Calculated properties

formula  symmetry  system  method  result  experiment
ordered Ta0.5Nb0.5C  P-6m2, No. 187  -  DFT-PBEsol  lowest zone-center optical phonon frequency (negative if imaginary) 211.6 cm-1  -
ordered Cd0.5Hg0.5Se0.5Te0.5  P3m1, No. 156  -  Stillinger-Weber (force field)  lowest zone-center optical phonon frequency (negative if imaginary) 52.10 cm-1  -
AlB2-type YB2  P6/mmm  +2% uniaxial strain along [11-20]  DFT (LDA)  lowest zone-center optical phonon frequency (negative if imaginary) 358.6 cm-1  -
rock salt LiI  -  under biaxial strain of -1.5% in the (001) plane  DFT-PBEsol  lowest zone-center optical phonon frequency (negative if imaginary) 137.5 cm-1  -
B2 AuCd  -  biaxially strained by +2.4% in the (001) plane, cell otherwise fixed  DFT-PBEsol  lowest zone-center optical phonon frequency (negative if imaginary) 103.5 cm-1  -
tetragonal perovskite PbTiO3  -  -  DFT-PBEsol  lowest zone-center optical phonon frequency (negative if imaginary) 91.50 cm-1; average lattice thermal conductivity at room temperature 4.728 W m-1 K-1; lattice thermal conductivity perpendicular to the c axis at room temperature 5.549 W m-1 K-1; lattice thermal conductivity parallel to c (300 K) 3.087 W m-1 K-1; average κL at room temperature (isotopically pure) 4.738 W m-1 K-1  thermal conductivity 2 W/(m K) (single crystal)
LiBaF3  Pm-3m  +1.5% shear strain between [110] and [001]  MACE-MPA-0+D3(BJ) (machine-learned potential)  lowest zone-center optical phonon frequency (negative if imaginary) 126.0 cm-1  -
β-Sn  -  -  GFN1-xTB (tight binding)  lowest zone-center optical phonon frequency (negative if imaginary) -53.05 cm-1  -
ordered Ta0.5Nb0.5Ag  P4/mmm, No. 123  -  PET-OMAD-S (machine-learned potential)  lowest zone-center optical phonon frequency (negative if imaginary) 89.58 cm-1  -
rock salt ScAs  -  under biaxial strain of +1.2% in the (001) plane  DFT-PBEsol  lowest zone-center optical phonon frequency (negative if imaginary) 230.9 cm-1; ab-plane electron-phonon resistivity at room temperature 15.93 micro-ohm cm; phonon-limited resistivity along the c axis at room temperature 14.45 micro-ohm cm; dimensionless electron–phonon coupling λel-ph 0.121; electron mean free path λ (300 K) 26.41 nm  unstrained ScAs (Fm-3m): resistivity 219 μΩ cm (powder, 300 K, four-lead)
KO3Br  R3m  at 4.5 GPa  DFT-PBEsol  lowest zone-center optical phonon frequency (negative if imaginary) 122.0 cm-1  -
PbZn2S2Se  I-4m2, No. 119  -  DFT-PBEsol  lowest zone-center optical phonon frequency (negative if imaginary) 38.46 cm-1  -
W2IrPt  Pmm2, No. 25  -  MACE-MPA-0 (machine-learned potential)  lowest zone-center optical phonon frequency (negative if imaginary) 86.36 cm-1  -
Ga2AlP3  I-4m2, No. 119  -  DFT-PBEsol  lowest zone-center optical phonon frequency (negative if imaginary) 95.62 cm-1; average lattice thermal conductivity at room temperature 46.10 W m-1 K-1; lattice thermal conductivity perpendicular to the c axis at room temperature 50.47 W m-1 K-1; average κL at room temperature (isotopically pure) 47.34 W m-1 K-1  -
ordered Al0.8In0.2N  R-3m, No. 166  -  MACE-MPA-0 (machine-learned potential)  lowest zone-center optical phonon frequency (negative if imaginary) 109.7 cm-1  -
2H-SiC  P63mc  at 3 GPa  PET-MAD-S 1.6+D3(BJ) (machine-learned potential)  lowest zone-center optical phonon frequency (negative if imaginary) 261.1 cm-1; average lattice thermal conductivity at room temperature 552.9 W m-1 K-1; lattice thermal conductivity perpendicular to the c axis at room temperature 588.6 W m-1 K-1; lattice thermal conductivity parallel to c (300 K) 481.6 W m-1 K-1; average κL at room temperature (isotopically pure) 614.6 W m-1 K-1  SiC (4H, P63mc) at ambient pressure: thermal conductivity 345 W/(m K) (single crystal, along c, 300 K, semi-insulating); SiC (6H, P63mc) at ambient pressure: thermal conductivity 4.9 W/(cm K), or 490 W/(m K) (300 K); SiC (hexagonal α, P63mc) at ambient pressure: thermal conductivity 490 W/(m K) (single crystal, in the basal plane, 298 K)